Formula  Space group  System  Theory  Result  experiment
B-niobium pentoxide  C2/c  -  r²SCAN  volume per atom 12.1 Å³ per atom  volume = 11.91 Å³/atom (diffraction)
Be2Si2P3Sb  C2  -  r²SCAN  calculated direct band gap 1.115 eV  -
Mo2Na2O10U  P212121  -  r²SCAN  first-neighbor distance r(Mo–O) 1.73 Å; first-neighbor distance r(U–O) 1.80 Å; first-neighbor distance r(Na–O) 2.31 Å  -
B20 NiSi  P213  -2% biaxial strain in the (001) plane  MACE-MPA-0 (machine-learned potential)  volume per atom 11.0 Å³ per atom  unstrained NiSi (Pnma): volume = 12.15 Å³/atom (diffraction)
AuCu2Mg2Sc2Zn  P-4m2  neutral V_Zn, in the zinc-rich limit  r²SCAN  E_form 1.14 eV  -
Co3Si (001)  Cmcm  3.6 Å thick  PBEsol  specific surface energy 2.81 J m-2  -
B2CaLaPt8  P6/mmm  -  r²SCAN  wavelength of the dip in R(λ) 480 nm; reflectance at the dip 47 %  -
vulcanite copper monotelluride  Pmmn  +1.5% isotropic strain within the (001) plane  HSE06+D3(BJ)  lowest zone-center optical phonon frequency (negative if imaginary) 71.41 1/cm  -